DFT results

Calculations on Nb on Sn's site next to a vacancy of Sn in rutile SnO2 in P42/mnm with HSE06 (remark: the host may rearrange around Nb_Sn–v_Sn(0); Nb_Sn–v_Sn can rearrange into a lower defect) yield a net spin moment (charge 0) of 1 μB.

With r²SCAN+rVV10, we obtain for monoclinic C$_{8}$H$_{4}$KNO$_{2}$ in P2$_{1}$/c, no. 14 a mean Bader charge (K) of 0.88 e, a mean Bader charge (C) of 0.33 e, a mean Bader charge (O) of -1.26 e, a mean Bader charge (N) of -1.28 e and a mean Bader charge (H) of 0.06 e.

Calculations on hexagonal MgAu$_{6}$In in P$\bar{6}$m2, no. 187 with HSE06 yield an energy of formation of -0.27 eV per atom.

Calculations on mobile holes (h⁺) in tetragonal SrAl$_{4}$Sb$_{2}$O$_{12}$ in I4/m, no. 87 with HSE06 with spin–orbit coupling yield a Seebeck coefficient at 600 K (doping 1e+18 per cm³) of 651 μV/K, a Seebeck coefficient at 600 K (doping 1e+19 per cm³) of 453 μV/K, a Seebeck coefficient at 600 K (doping 1e+20 per cm³) of 258 μV/K and a Seebeck coefficient at 600 K (doping 1e+21 per cm³) of 84 μV/K.

With r²SCAN+U, we obtain for monoclinic ZnW$_{2}$O$_{6}$ in Cc, no. 9 an electron density of states mass of 1.6 m_e, an effective density of conduction states at 300 K of 5.1e+19 per cm³, a distance to the next conduction band of its spin of 0.14 eV, a distance to the conduction bottom of the other spin of 0.36 eV, a hole mass of 5.8 m_e and a hole density of states mass of 6.6 m_e.

With r2SCAN, we obtain for monoclinic Sc$_{6}$AsSe$_{3}$ in P2$_{1}$/m, no. 11 a volume of 21.5 Å³ per atom.

With PBEsol, we obtain for tetragonal MoNi$_{2}$Zn in P4/mmm, no. 123 a volume of 12.1 Å³ per atom.

Calculations on orthorhombic Mg$_{2}$Pd$_{6}$P in Immm, no. 71 with r2SCAN yield an absorption of a small sphere in water (400 to 700 nm) of 23 μm²/μm³ and an absorption of a small sphere in water (700 to 1350 nm) of 5.1 μm²/μm³.

Calculations on orthorhombic C$_{14}$H$_{8}$Se$_{2}$ in Pbca, no. 61 (under 4 GPa pressure) with rVV10 yield a volume of 9.5 Å³ per atom. As measured, C14H8Se2 (Pbca) at ambient pressure has a volume of 11.95 Å³/atom (293 K, diffraction).

With r²SCAN+rVV10, we obtain for cubic Fr$_{2}$LiEuI$_{6}$ in Fm$\bar{3}$m, no. 225 a site moments (Eu) of 6.46 μB and a site moments (I) of -0.06 μB.

With r²SCAN with HSE06 band edges, we obtain for carbon substituting for oxygen in tetragonal Y$_{2}$Mo$_{3}$O$_{12}$ in P$\bar{4}$2$_{1}$m, no. 113 (Wyck. 4e, frac. coords [0.37, 0.87, 0.69]) (remark: further charges may be stable) a transition level above valence band (-1/-2) of 4.28 eV and a transition level below conduction band (-1/-2) of 0.74 eV.

Calculations on BaLaO2Cl in P4mm with r²SCAN+rVV10 yield an energy above hull of 81 meV/atom, a cohesive energy of 5.98 eV/atom and a density of 4.52 g/cm³.

Calculations on tetragonal NaCd$_{2}$GaTe$_{4}$ in I$\bar{4}$2m, no. 121 with r²SCAN+rVV10 yield a mean Bader basin volume (Na) of 10.8 Å³, a mean Bader basin volume (Cd) of 25.0 Å³, a mean Bader basin volume (Ga) of 17.7 Å³ and a mean Bader basin volume (Te) of 48.5 Å³.

Calculations on Zn2Ga2O5 in R3m (at 300 K) with r2SCAN yield a lattice thermal conductivity (a) of 11 W/(m K), a lattice thermal conductivity (b) of 11 W/(m K) and a lattice thermal conductivity (c) of 9.2 W/(m K).

Calculations on monoclinic Sr$_{2}$MnZnO$_{2}$Te$_{2}$ in Cm, no. 8 with r2SCAN yield a hole mass (harmonic mean over directions) of 0.793 m_e, a highest zone-centre vibration of the computed cell of 602.0 cm⁻¹ and a largest spin moment on one atom of 3.844 μB.

With r2SCAN, we obtain for orthorhombic V$_{2}$MoGe$_{6}$ in C222, no. 21 a log moment slope with log volume of 4.76 and a hydrostatic bulk modulus of 144 GPa.

With r²SCAN+rVV10, we obtain for Zr-Ti-O glass (cation ratio Zr:Ti = 66:34) (remark: a learned potential made the glass) a mean Born charge (O) of -2.59 e, a mean Born charge (Ti) of 4.97 e and a mean Born charge (Zr) of 5.31 e.

Calculations on melilite Sr$_{2}$CoSi$_{2}$O$_{7}$ with r²SCAN+U yield a volume of 13.9 Å³ per atom.

Calculations on cubic ZrCo$_{4}$In in F$\bar{4}$3m, no. 216 with r2SCAN yield an electrons per atom (filled shells, Zr 4d) of 3.3, a band centre from the Fermi level (filled shells, Zr 4d) of -2.68 eV, an electrons per atom (filled shells, Co 3d) of 7.7, a band centre from the Fermi level (filled shells, Co 3d) of -2.74 eV, an electrons per atom (filled shells, In 5s) of 1.2 and a band centre from the Fermi level (filled shells, In 5s) of -6.94 eV.

Calculations on orthorhombic Mg$_{2}$AgGa$_{3}$ in Fmmm, no. 69 with r2SCAN yield a states at the Fermi level per eV per atom of its element (Ag 4d) of 0.063, a states at the Fermi level per eV per atom of its element (Ga 4s) of 0.093 and a states at the Fermi level per eV per atom of its element (Ga 4p) of 0.39.

Calculations on monoclinic Ba$_{2}$Sr$_{3}$LaTe$_{6}$ in C2/m, no. 12 with r²SCAN+rVV10 yield a mean Bader basin volume (Ba) of 28.6 Å³, a mean Bader basin volume (Sr) of 20.9 Å³, a mean Bader basin volume (La) of 25.8 Å³ and a mean Bader basin volume (Te) of 52.0 Å³.

Calculations on tetragonal VWMn$_{2}$ in P4/mmm, no. 123 with r2SCAN yield a mean Bader charge (V) of 0.66 e, a mean Bader charge (W) of -0.14 e and a mean Bader charge (Mn) of -0.26 e.

With r2SCAN, we obtain for Zn$_{3}$B$_{7}$O$_{13}$F boracite a rms displacement at 298 K (Zn, c) of 0.078 Å, a rms displacement at 298 K (Zn, perpendicular to c) of 0.076 Å, a rms displacement at 298 K (B, c) of 0.065 Å, a rms displacement at 298 K (B, perpendicular to c) of 0.060 Å, a rms displacement at 298 K (O, c) of 0.069 Å and a rms displacement at 298 K (O, perpendicular to c) of 0.063 Å.

Calculations on orthorhombic SnVO$_{4}$ in Cmmm, no. 65 (transition: either) with HSE06 fit to orders, Monte Carlo yield an ordering temperature by the fit to orders in HSE06 of 7.0 K.

With r2SCAN, we obtain for orthorhombic LaZn$_{2}$Ga$_{5}$ in Immm, no. 71 an absorption of a small sphere in water (400 to 700 nm) of 9.1 μm²/μm³ and an absorption of a small sphere in water (700 to 1350 nm) of 2.2 μm²/μm³.

With HSE06, we obtain for boron substituting for silicon adjacent to hafnium substituting for silicon in alpha-quartz SiO$_{2}$ a transition level above valence band (0/-1) of 2.06 eV and a transition level below conduction band (0/-1) of 5.72 eV.

With r²SCAN with spin–orbit coupling, we obtain for mobile holes (h⁺) in monoclinic Sr$_{6}$Y$_{2}$Ga$_{4}$O$_{15}$ in C2, no. 5 (remark: The holes are so heavy that they may hop rather than move in bands, which the calculation assumes) a Seebeck coefficient at 600 K (doping 1e+18 per cm³) of 826 μV/K, a Seebeck coefficient at 600 K (doping 1e+19 per cm³) of 628 μV/K, a Seebeck coefficient at 600 K (doping 1e+20 per cm³) of 430 μV/K and a Seebeck coefficient at 600 K (doping 1e+21 per cm³) of 234 μV/K.

Calculations on GdRu2P2 in I4/mmm with r2SCAN yield a mean Bader charge (Gd) of 1.62 e, a mean Bader charge (Ru) of -0.29 e and a mean Bader charge (P) of -0.52 e.

Calculations on electrons in RuAl2 in Fddd with r²SCAN with spin–orbit coupling (remark: The undoped crystal's own electrons and holes change the coefficient by 10 μV/K or more up to 10¹⁹ per cm³ at 300 K, up to 10²⁰ at 600 K and up to 10²⁰ at 900 K, and the second set's often at heavier doping and lower temperature too. Those values, of which some even have their sign reversed, hang on the gap, and on giving electrons and holes the same relaxation time. HSE06 gives these bands a gap of 0.58 eV) yield a Seebeck coefficient at 900 K (doping 1e+18 per cm³) of 72 μV/K, a Seebeck coefficient at 900 K (doping 1e+19 per cm³) of 50 μV/K, a Seebeck coefficient at 900 K (doping 1e+20 per cm³) of -182 μV/K and a Seebeck coefficient at 900 K (doping 1e+21 per cm³) of -210 μV/K.

Calculations on Cs7Au5O2 in Immm with r2SCAN yield a rms displacement at 298 K (O, a) of 0.151 Å, a rms displacement at 298 K (O, b) of 0.119 Å and a rms displacement at 298 K (O, c) of 0.170 Å.

Calculations on La3ZnGaSe7 in P63 with r²SCAN+rVV10 yield a field gradient Vzz (La) of 7.34 ×10²¹ V/m², a field gradient's asymmetry (La) of 0.85, a quadrupole coupling size (La) of 36.5 MHz, a highest NQR line (La) of 7.22 MHz, a field gradient Vzz (Zn) of 14.8 ×10²¹ V/m² and a field gradient's asymmetry (Zn) of 0.00.

With r2SCAN, we obtain for triclinic SbO(SO$_{4}$) in P$\bar{1}$, no. 2 a bulk modulus of 50 GPa.